Simulation summary

crystal, symmetry, case, functional, remark, result, experimental value
half-Heusler TiFeSb, -, -, r²SCAN, -, C_V at 50 K 15.6 J/(mol K); C_V at 100 K 43.2 J/(mol K); C_V at 200 K 64.2 J/(mol K); C_V at 298 K 69.6 J/(mol K); C_V at 600 K 73.5 J/(mol K); C_V at 1000 K 74.4 J/(mol K), -
Sr2IrInC, P4/mmm, -, r²SCAN, -, distance to the convex hull 92 meV/atom; cohesive energy (E_coh) 4.45 eV per atom; density of states at the Fermi energy 0.40 per eV per atom; γ_band 4.70 mJ/(mol K²); density ρ 6.86 g/cm^3; SOC-corrected formation energy -0.306 eV per atom, -
TiNiIn, P6_3/mmc, -, PBEsol+DMFT, -, Sommerfeld parameter γ 7.302 mJ/(mol K²), -
Cs2AgAu, Fm-3m, element: Ag, "r2SCAN+rVV10, harmonic, at constant volume", -, r2SCAN harmonic phonon heat capacity at 298 K 99.2 J/(mol K), -
WIrNi4, F-43m, -1.5% biaxial strain in the (001) plane, PBEsol+DMFT, -, Sommerfeld parameter γ 24.216 mJ/(mol K²), -
CaPtAgGa2, P4/nmm, -, r²SCAN, -, distance to the convex hull 24 meV/atom; cohesive energy (E_coh) 3.92 eV per atom; density of states at the Fermi energy 0.48 per eV per atom; γ_band 5.60 mJ/(mol K²); density ρ 8.16 g/cm^3; SOC-corrected formation energy -0.649 eV per atom, -
TbNb6Sn6, P6/mmm, -, r²SCAN, 4f levels left out, distance to the convex hull 0.0 meV/atom; density of states at the Fermi energy 0.17 per eV per atom; γ_band 5.2 mJ/(mol K²); density ρ 8.53 g/cm^3; SOC-corrected formation energy -0.364 eV per atom, -
Ni2AuZn4, I4/mmm, -, r²SCAN, -, distance to the convex hull 107 meV/atom; cohesive energy (E_coh) 2.79 eV per atom; density of states at the Fermi energy 0.37 per eV per atom; γ_band 6.09 mJ/(mol K²); density ρ 9.56 g/cm^3; SOC-corrected formation energy -0.134 eV per atom, -
LiMgPtSn, F-43m, -, r²SCAN, -, distance to the convex hull 0.0 meV/atom; cohesive energy (E_coh) 3.77 eV per atom; density of states at the Fermi energy 0.26 per eV per atom; γ_band 2.44 mJ/(mol K²); density ρ 8.59 g/cm^3; SOC-corrected formation energy -0.694 eV per atom, -
CoAu2CuBi2, C2/m, -, PBEsol+DMFT, -, Sommerfeld parameter γ 17.580 mJ/(mol K²), -
AlFeNi2C, P4/mmm, -, PBEsol+DMFT, -, Sommerfeld parameter γ 19.065 mJ/(mol K²), -
ZrNi2P2, I4/mmm, +0.5% biaxial strain in the (100) plane, PBEsol+DMFT, -, Sommerfeld parameter γ 4.560 mJ/(mol K²), -
MgIr2O6, P4_2/mnm, -, r²SCAN, -, C_V at 50 K 15.3 J/(mol K); C_V at 100 K 50.4 J/(mol K); C_V at 200 K 117.0 J/(mol K); C_V at 298 K 158.4 J/(mol K); C_V at 600 K 203.4 J/(mol K); C_V at 1000 K 216.9 J/(mol K), -
Mn3V2Si3O12, Ia-3d, -, "harmonic phonons (r2SCAN+U, with PBEsol+U's Born charges)", -, "r2SCAN+U vibrational entropy S_vib at 298 K 334 J/(mol K); vibrational heat capacity C_v at 298 K from r2SCAN+U harmonic phonons 348 J/(mol K); minimum phonon frequency over cell-doubling q-points calculated with r2SCAN+U (negative values indicate imaginary modes) 83 cm⁻¹; first phononic bandgap edge ratio f_upper/f_lower from r2SCAN+U (1 when there is no gap) 1.21; r2SCAN+U wavenumber of the highest optical mode at Γ excluding the non-analytical term 1008 cm⁻¹; largest imaginary phonon frequency (r2SCAN+U, reported as negative, 0 if none) 0 cm⁻¹", -
Pd2Pt2Si, Cmmm, -, PBEsol+DMFT, -, Sommerfeld parameter γ 5.825 mJ/(mol K²), -
Sr2IrPt3Si4, P-4m2, -, r²SCAN, -, distance to the convex hull 30 meV/atom; cohesive energy (E_coh) 5.61 eV per atom; density of states at the Fermi energy 0.35 per eV per atom; γ_band 8.2 mJ/(mol K²); density ρ 9.84 g/cm^3; SOC-corrected formation energy -0.951 eV per atom, -
TiNb2TaC4, P2/m, -, PBEsol+DMFT, -, Sommerfeld parameter γ 7.840 mJ/(mol K²), -
Hf2ZrCr3N6, P-62m, -, PBEsol+DMFT, -, Sommerfeld parameter γ 22.07 mJ/(mol K²), -
Sr3CrN3, P6_3/m, -, r²SCAN, -, distance to the convex hull 0.0 meV/atom; cohesive energy (E_coh) 4.30 eV per atom; density of states at the Fermi energy 0.12 per eV per atom; γ_band 2.03 mJ/(mol K²); density ρ 4.33 g/cm^3, -
MnNi2Au, P4/mmm, -, r²SCAN, -, distance to the convex hull 43 meV/atom; cohesive energy (E_coh) 4.16 eV per atom; density of states at the Fermi energy 0.71 per eV per atom; γ_band 6.64 mJ/(mol K²); density ρ 11.75 g/cm^3; SOC-corrected formation energy -0.192 eV per atom, -
C49-titanium disilicide (TiSi2), -, -2% biaxial strain in the (100) plane, PBEsol+DMFT, -, Sommerfeld parameter γ 1.974 mJ/(mol K²), "TiSi2 (Fddd): Sommerfeld coefficient 3.36 mJ/(mol K²) (from 1.6 to 22 K, from the heat capacity, on a single crystal)"
Si2Te, Cmcm, -, r2SCAN+rVV10, -, distance to the convex hull 41 meV/atom; cohesive energy (E_coh) 4.05 eV per atom; density of states at the Fermi energy 0.08 per eV per atom; γ_band 0.54 mJ/(mol K²); density ρ 3.93 g/cm^3; SOC-corrected formation energy 0.003 eV per atom, -
Ti2FeCo2IrAl2, P-4m2, -, r²SCAN, -, distance to the convex hull 24 meV/atom; cohesive energy (E_coh) 5.40 eV per atom; density of states at the Fermi energy 0.25 per eV per atom; γ_band 4.80 mJ/(mol K²); density ρ 8.36 g/cm^3; SOC-corrected formation energy -0.669 eV per atom, -
Mg3Rh8B6, Fmmm, -, r²SCAN, -, distance to the convex hull 39 meV/atom; cohesive energy (E_coh) 5.54 eV per atom; density of states at the Fermi energy 0.21 per eV per atom; γ_band 8.3 mJ/(mol K²); density ρ 7.45 g/cm^3, -